Simulation summary

Formula  Symmetry  System  Functional  Remark  Result  measured
Rb2MgMnF6  P4/mmm  -  rMS-RPBEl  not the ground state  maximum spin magnetic moment on a single atom 4.624 μB  -
Nb4SbS8  P63/mmc  -  r²SCAN  -  plasma energy 1.96 eV; Fermi-surface rms average of vF 3.30 ×10⁵ m/s; interconnect figure of merit ρλ 43.8 ×10⁻¹⁶ Ω m²; lowest Drude plasma frequency 0.61 eV; largest principal plasma frequency 2.36 eV; electrical resistivity times electron mean free path (ρ·λ) for transport along the best axis 30.2 ×10⁻¹⁶ Ω m²  -
CdBi2  Pnnm  -  r2SCAN+rVV10  elastically unstable  elastic constant C44 7.7 GPa; elastic constant C55 -5.5 GPa; elastic constant C66 19.3 GPa  -
Na2SrCeS4  P2/m  -  r²SCAN  -  calculated minimum direct band gap 1.18 eV  -
MgTi2O2(PO4)2  P21/c  O(i)  r2SCAN with HSE06 band edges  -  (2+/+) charge transition level below the CBM 4.01 eV; (+/0) charge transition level above the VBM 1.97 eV; (+/0) charge transition level below the CBM 3.10 eV; (0/2-) charge transition level above the VBM 3.19 eV; (0/2-) charge transition level below the CBM 1.87 eV  -
HfOs2Ir2Ga3  R3m  -  GGA-PBEsol  -  bulk modulus B0 249 GPa  -
Bi2AsS  R-3m  -  r2SCAN+rVV10  -  Bi 6s orbital occupancy per atom 1.9; bismuth 6s band centre (filled states only, Fermi level at zero) -11.23 eV; Bi 6p orbital occupancy per atom 2.5; As 4s orbital occupancy per atom 1.8; arsenic 4s band centre (filled states only, Fermi level at zero) -11.07 eV; As 4p orbital occupancy per atom 3.7  -
Sc2HfRu3Si3  Amm2  -  r²SCAN  -  D(EF) with spin-orbit interaction 0.26 per eV per atom; atomization energy per atom with SOC 6.12 eV atom⁻¹  -
beta-silicon nitride  -  O(i)-O(i) complex  PBE0  O_i–O_i can rearrange into a lower defect  binding energy Eb for O(i)[0] + O(i)[0] ⇌ (O(i)-O(i))[0] (energy cost of separating the pair) 1.26 eV; binding energy Eb for O(i)[-] + O(i)[0] ⇌ (O(i)-O(i))[-] (energy cost of separating the pair) 1.83 eV  -
C5H3BrN2S  P21/c  -  r2SCAN+rVV10  -  volume 12.6 Å3/atom  volume = 13.05 Å³/atom (100 K, diffraction)
Sr3CaTe4  Cmmm  -  r2SCAN+rVV10  -  r.m.s. amplitude of vibration of strontium parallel to the a axis at 298 K 0.107 Å; square root of the b-axis mean-square displacement of Sr at 298 K 0.108 Å; u_rms,∥c(Sr, 298 K) 0.106 Å; r.m.s. amplitude of vibration of calcium parallel to the a axis at 298 K 0.114 Å; square root of the b-axis mean-square displacement of Ca at 298 K 0.115 Å; u_rms,∥c(Ca, 298 K) 0.115 Å  -
LiGe2VO6  P21/c  -  r2SCAN+U  -  c-axis hole effective mass 11 m_e  -
Sr3As4(110)/Pb2ZrTiO6(110) [perovskite (100)] interface  -  -  r2SCAN+rVV10  -  work of separation (WoS) 1.06 J/m^2; shortest interatomic distance across the interface 2.55 Å; potential step due to the interface dipole 0.25 eV  -
amorphous Zr2Al2O7  -  Si on O's site, mean over sites  r²SCAN  the same calculation in HSE06 failed its lab check; a learned potential made the glass  (2+/+) charge transition level above the VBM 3.31 eV; (+/0) charge transition level above the VBM 2.99 eV; (0/-) charge transition level above the VBM 3.72 eV; (-/2-) charge transition level above the VBM 3.58 eV; (2+/0) charge transition level above the VBM 3.15 eV; (0/2-) charge transition level above the VBM 3.65 eV  -
ZrTaMn3Ni  R3m  -  r²SCAN  -  bulk modulus B0 133 GPa  -
VIr4Ga3  I4/mmm  -  r²SCAN  -  bulk modulus B0 253 GPa  -
Ti3MnN  Cmcm  -  r²SCAN  -  slope of ln(magnetic moment) vs. ln(volume) 1.12; bulk modulus B 132 GPa  -
bismuth tungstate  Aea2  -  HSE  -  calculated lowest direct band-gap energy E_dir 3.077 eV  -
LaRhAuAl2  P4/nmm  -  r²SCAN  -  imaginary part of the dielectric constant due to interband transitions at 3 eV 9.7; imaginary part of the dielectric constant due to interband transitions at 5 eV 6.7  -
LaNiRhGaSn  P4/nmm  -  r²SCAN  -  imaginary part of the dielectric constant due to interband transitions at 3 eV 9.5; imaginary part of the dielectric constant due to interband transitions at 5 eV 7.2  -
SrMg2F6  P-31m  -  r²SCAN  -  electron DOS effective mass 0.55 m_e; conduction band effective density of states Nc at room temperature 1e+19 cm^-3; gap to the next-higher conduction band 2.50 eV; mh 11 m_e; hole DOS effective mass 24 m_e; effective density of states in the valence band at room temperature 3e+21 cm^-3  -
β-zirconium monosilicide  Cmcm  (010) facet, outermost layer Si, subsurface Zr  r²SCAN  -  surface energy σ 1.82 J/m^2  -
Y2Ru3Ga  P63/mmc  -  r²SCAN  -  L* (CIELAB colour) 81; a* -1; b* 3; colour coordinate C* (CIELAB) 3  -
CsCN5  P21/c  -  HSE  -  calculated minimum direct band gap 3.59 eV; calculated band gap in the presence of spin-orbit coupling 3.56 eV  -
BaPdBi  P-6m2  -  r2SCAN+rVV10  -  Pd NQCC (absolute value) 95.1 MHz; highest pure quadrupole resonance frequency of palladium 28.5 MHz; Bi-site Vzz -27.4 ×10²¹ V/m²; Bi quadrupolar asymmetry parameter ηQ 0.00; Bi NQCC (absolute value) 280 MHz; highest pure quadrupole resonance frequency of bismuth 46.6 MHz  -
sylvite (potassium chloride)  -  -  r2SCAN+rVV10 and r2SCAN  -  strongest infrared line wavenumber 155 1/cm; infrared intensity IIR of the strongest IR-active phonon 192 km/mol; total infrared intensity 192 km/mol; highest LO frequency of the IR-active modes 218 1/cm  zone-centre LO phonon = 216 cm⁻¹
BaErF5  C2/c  -  r2SCAN shifted to the HSE06 gap  -  static index of refraction (electronic only) 1.54; ε∞ 2.38; real refractive index (589 nm) 1.55; long-wavelength birefringence 0.016; birefringence at 589 nm 0.017; Vd 100  -
Ni2In-type MnPtGa  -  -  optB86b-vdW  -  lattice parameter a 4.321 Å; c-axis lattice parameter 5.471 Å  a = 4.328, c = 5.576 Å (diffraction)
Li3PuS4  P2/c  -  r²SCAN  -  energy above hull (E_hull) 88 meV atom⁻¹; crystal binding energy relative to isolated atoms 3.93 eV atom⁻¹; density ρ 4.32 g/cc; energy of formation including the spin-orbit interaction -1.487 eV atom⁻¹  -
YB12(110)/TiN(100) interface  -  -  r2SCAN+rVV10  -  work of separation (WoS) 1.90 J/m^2; shortest interatomic distance across the interface 1.53 Å; work function of YB12 minus that of TiN 2.46 eV  -
InB2NAsP  Pm  -  HSE  -  calculated energy band gap 0.95 eV  -
K2Cd2OSe2  C2/m  ε_biax = +3% in the (010) plane  HSE  without LO-TO splitting  highest-frequency Γ mode without LO–TO splitting 543 1/cm  -